zircon-type ScPO4: calculated and measured properties

Heat capacity at 300 K
- calculated, PBEsol: 98.52 J/(K mol ScPO4)
- calculated, PBEsol, quasi-harmonic to first order, at constant pressure: 99 J/(K mol ScPO4)
- calculated, PET-OMAD-S (machine-learned potential): 99 J/(K mol ScPO4)
- calculated, r²SCAN, quasi-harmonic to first order, at constant pressure, with the electrons' part, if any: 97.2 J/(K mol ScPO4)
- lab: 93.05 J/(mol K) (heat capacity, 298 K)

Lattice constant c
- calculated, r²SCAN+D3: 5.785 Å
- calculated, SCAN: 5.78 Å
- calculated, r2SCAN: 5.802 Å
- calculated, HSE06+D3: 5.758 Å
- calculated, MS2: 5.778 Å
- calculated, B3LYP: 5.82 Å
- calculated, AM05: 5.775 Å
- calculated, PBEsol: 5.787 Å
- calculated, PBE0: 5.778 Å
- calculated, optB86b-vdW: 5.814 Å
- calculated, HSE06: 5.777 Å
- calculated, rev-vdW-DF2: 5.817 Å
- calculated, LDA: 5.736 Å
- calculated, PBE: 5.822 Å
- lab: 5.789 Å (xenotime (zircon-type) tetragonal, 300 K, powder XRD)
- lab: 5.806 Å (pretulite)
- lab: 5.796 Å (tetragonal)
- lab: 5.79 Å (tetragonal)

Volume
- calculated, HSE06+D3: 10.26 Å³/atom
- calculated, r2SCAN: 10.49 Å³/atom
- calculated, SevenNet-0+D3(BJ) (machine-learned potential): 10.55 Å³/atom
- calculated, PBE: 10.8 Å³/atom
- calculated, SevenNet-l3i5+D3(BJ) (machine-learned potential): 10.56 Å³/atom
- calculated, HSEsol: 10.24 Å³/atom
- calculated, AM05: 10.48 Å³/atom
- calculated, RPBE: 11.17 Å³/atom
- calculated, PBE0: 10.48 Å³/atom
- calculated, vdW-DF2: 11.09 Å³/atom
- calculated, PBEsol: 10.46 Å³/atom
- calculated, MACE-MPA-0 (machine-learned potential): 10.93 Å³/atom
- calculated, B3LYP: 10.7 Å³/atom
- calculated, HSE06: 10.49 Å³/atom
- lab: 10.43 Å³/atom (diffraction)
- lab: 10.50 Å³/atom (diffraction)

Density
- calculated, r²SCAN+rVV10: 3.72 g/cm³
- calculated, PBEsol: 3.704 g/cm³
- calculated, r2SCAN: 3.69 g/cm³
- calculated, HSE06+D3: 3.77 g/cm³
- calculated, HSE06: 3.69 g/cm³
- calculated, PBE: 3.584 g/cm³
- calculated, r²SCAN+D4: 3.73 g/cm³
- lab: 3.7 g/cm³ (tetragonal)
- lab: 3.71 g/cm³ (pretulite, calculated from X-ray cell)

Lattice constant a
- calculated, PBE: 6.67 Å
- calculated, BLYP: 6.721 Å
- calculated, HSE06: 6.599 Å
- calculated, LDA: 6.503 Å
- calculated, PBEsol: 6.585 Å
- calculated, BEEF-vdW: 6.68 Å
- calculated, HSEsol: 6.541 Å
- calculated, vdW-DF2: 6.706 Å
- calculated, SCAN: 6.582 Å
- calculated, PBE0: 6.598 Å
- calculated, vdW-DF-cx: 6.586 Å
- calculated, vdW-DF3-opt2: 6.589 Å
- calculated, r2SCAN: 6.592 Å
- calculated, AM05: 6.607 Å
- lab: 6.578 Å (tetragonal)
- lab: 6.571 Å (xenotime (zircon-type) tetragonal, 300 K, powder XRD)
- lab: 6.573 Å (powder X-ray diffraction)
- lab: 6.574 Å (diffraction)

Band gap
- calculated, GW (G0W0@r²SCAN): 8.01 eV
- calculated, M11: 12.56 eV
- calculated, PBEsol: 4.69 eV
- calculated, r²SCAN+D3: 5.25 eV
- calculated, G0W0@r²SCAN, by G0W0, as the ionisation rates use it: 8.02 eV
- calculated, mBJ: 5.84 eV
- calculated, SCAN: 5.21 eV
- calculated, BLYP: 4.37 eV
- calculated, r2SCAN: 5.19 eV
- calculated, PBE0: 7.45 eV
- calculated, LDA: 4.72 eV
- calculated, PBE: 4.54 eV
- calculated, MS2: 5.17 eV
- calculated, rVV10: 4.50 eV
- lab: 7.5 eV (optical gap, powder, exciton peak in VUV luminescence excitation spectrum)
- lab: 7.2 eV
- lab: 7.0 eV (optical gap, single crystal, excitonic)

Thermal expansion at 300 K
- calculated, r2SCAN: 5.9 10⁻⁶/K
- calculated, PET-OMAD-S (machine-learned potential): 5.09 10⁻⁶/K
- calculated, r²SCAN, quasi-harmonic to first order: 5.7 10⁻⁶/K
- calculated, PBEsol: 5.381 10⁻⁶/K
- calculated, PBEsol, quasi-harmonic to first order: 5.4 10⁻⁶/K
- calculated, PBEsol, fully quasi-harmonic: 5.6 10⁻⁶/K
- lab: 5.5 10⁻⁶/K (zircon, 293 to 1473 K, average over axes, high-temperature XRD)